First-principles data

rhombohedral Ba4O6Th (R-3c, #167) by r²SCAN -> volume 20.1 Å^3/atom
GaSn3As5 (P3m1) by r²SCAN+rVV10 -> volume 26.1 Å^3/atom
rhombohedral CdSSeSr (R3m, #160) by TM -> volume 24.8 Å^3/atom
monoclinic hafnium trisulfide (HfS3) (P21/m, #11) by r²SCAN+rVV10 -> volume 20.4 Å^3/atom
orthorhombic BaFe2N4Sr2 (Immm, #71) by r²SCAN -> volume 18.7 Å^3/atom
monoclinic InO3Sb (C2, #5) by r²SCAN+rVV10 -> volume 14.2 Å^3/atom
rhombohedral Rh3SiZr2 (R-3m, #166) by r²SCAN -> volume 15.9 Å^3/atom
CdI2-type titanium dichloride by PBEsol -> volume 20.3 Å^3/atom
orthorhombic NiPt5 (Amm2, #38) by optPBE-vdW -> volume 15.3 Å^3/atom
SrSi0.375Ge0.625O3 (C2/c), random alloy by r²SCAN -> volume 15.6 Å^3/atom
tetragonal CoPt8 (I4/mmm, #139), under biaxial strain of +0.75% in the (001) plane by r²SCAN -> volume 15.0 Å^3/atom
rhombohedral CoPt (R-3m, #166), 9 GPa by EAM (force field) -> volume 12.4 Å^3/atom; vs experimental value: CoPt (P4/mmm) at ambient pressure: volume 13.34 Å³/atom (diffraction)
rhombohedral Mo3Nb2 (R-3m, #166), 2 GPa by PET-OMAD-S (machine-learned potential) -> volume 16.0 Å^3/atom
rhombohedral MnO3Zr (R3c, #161) by r²SCAN -> volume 12.1 Å^3/atom
trigonal AuPtSb2 (P-3m1, #164) by PBEsol -> volume 22.0 Å^3/atom
V6Rh5Ir (C2/m) by r²SCAN -> volume 13.6 Å^3/atom
Bi2Se3 (P21/m) by r²SCAN+rVV10 -> volume 30.6 Å^3/atom; vs experimental value: Bi2Se3 (R-3m): volume 28.38 Å³/atom (diffraction)
In6N4PAs (P3m1), +2% biaxial strain in the (0001) plane by PBEsol -> volume 19.2 Å^3/atom
orthorhombic IrNi2Pt5 (Pbam, #55) by r²SCAN -> volume 14.1 Å^3/atom
W3Pt (Pm-3n), +1% biaxial strain in the (001) plane by EAM (force field) -> volume 16.8 Å^3/atom
monoclinic FePt2Sc (C2/m, #12) by r²SCAN -> volume 15.3 Å^3/atom
trigonal AsGa6N2P3 (P3m1, #156), under biaxial strain of +3% in the (0001) plane by LDA -> volume 17.9 Å^3/atom
monoclinic AgGeSe3Tl (P21/m, #11) by r²SCAN+rVV10 -> volume 26.5 Å^3/atom
triclinic C20H13ClO2S (P-1, #2) by r²SCAN+rVV10 -> volume 10.2 Å^3/atom
trigonal O6S2Sc6Se (P-31m, #162) by MACE-MPA-0 (machine-learned potential) -> volume 14.1 Å^3/atom
orthorhombic Al2Cu5Pt (Pbam, #55) by r²SCAN -> volume 12.6 Å^3/atom
orthorhombic HfMoSi (Pnma, #62) by r²SCAN -> volume 16.4 Å^3/atom
monoclinic AgBrCl6Sb (C2, #5) by r²SCAN+rVV10 -> volume 29.8 Å^3/atom
monoclinic AlAu7Zn2 (C2/c, #15) by r²SCAN -> volume 16.6 Å^3/atom
triclinic Ca3Cr3N5 (P-1, #2) by r²SCAN -> volume 13.3 Å^3/atom
rhombohedral CdP4STl4 (R3m, #160), 1.5 GPa by LDA -> volume 25.7 Å^3/atom
tetragonal CuPt3 (I4/mmm, #139) by PBEsol -> volume 14.2 Å^3/atom